Crystal; Space group; Case; Theory; Remark; Result; lab value
cubic Cs2TlF6; #225; -; r2SCAN; -; "reflection dip wavelength λ_dip 430 nm; minimum reflectance of the dip 0.0 %"; -
triclinic Bi6Ti3WO18; #1; -; HSE06; -; calculated bandgap energy 3.55 eV; -
MoCoB; Pnma; -; r2SCAN; -; bulk modulus B 329 GPa; -
tetragonal MoPd4Pt5; #123; -; r2SCAN; metallic, and in good metals electrons carry most of the heat; "bulk-to-shear modulus ratio 3.16; longitudinal wave velocity 4.51 km s⁻¹; transverse speed of sound 2.13 km s⁻¹; average speed of sound 2.40 km s⁻¹; Debye temperature 289 K; minimum phonon thermal conductivity 0.80 W m-1 K-1"; -
cubic LiBa4Bi3O12; #229; +2% [111] uniaxial strain, lateral dimensions fixed; mBJ; -; calculated bandgap energy 1.85 eV; -
monoclinic Rb3LiCe2S6; #12; -; r2SCAN+rVV10; -; "formation energy relative to the convex hull 23 meV/atom; cohesive energy 4.41 eV atom⁻¹; mass density 3.72 g cm⁻³"; -
c-Zr3N4; I-43d; -; PBE; -; average volume per atom 11.2 Å³/atom; volume = 10.94 Å³/atom (diffraction)
tetragonal Ti8GaC4(310) surface; #87; Ti-terminated, with Ti beneath; r2SCAN; -; surface energy per unit area 2.12 J/m²; -
trigonal Sc2AlF9; #164; -; r2SCAN; -; "formation energy relative to the convex hull 6 meV/atom; cohesive energy 5.75 eV atom⁻¹; mass density 2.72 g cm⁻³"; -
triclinic V2Si2O7; #2; at 300 kelvin; r2SCAN+U; -; "cubic-to-harmonic force ratio in percent at classical thermal displacements 13; 4ph percentage of the scattering rate of heat-carrying modes 16; 100 × κC/(κP + κC) 6"; -
hexagonal Cs4Hg2PAs; #187; -; r2SCAN+SOC; -; average volume per atom 39.4 Å³/atom; -
hexagonal Pa3Ru2RhGa3; #189; -; r2SCAN; -; Fermi-level DOS including spin-orbit effects 0.70 per eV per atom; -
Mn2FePt3Ni6; P4/mmm; Ge substituting for Ni (next to 4 Mn, 4 Ni and 4 Pt), 1 in 24; PBEsol; -; "a 3.707 Å; lattice constant c 10.64 Å; average nearest-neighbor distance at the 12-coordinate dopant site 2.617 Å; relative variation of the volume per atom 0.534 %"; -
tetragonal PtCuAu2; #123; -; r2SCAN; -; bulk modulus B 181 GPa; -
MoIr2Ge3; Pmc21; -; r2SCAN; -; "principal EFG component Vzz at the Mo site -2.49 ×10²¹ V/m²; Mo NQCC (absolute value) 1.33 MHz; frequency of the uppermost Mo NQR line 0.398 MHz"; -
tetragonal FeNiZn2; #123; -; r2SCAN; -; wavenumber of the lowest-lying optical phonon at the Brillouin zone centre (negative if imaginary) 137.8 cm⁻¹; -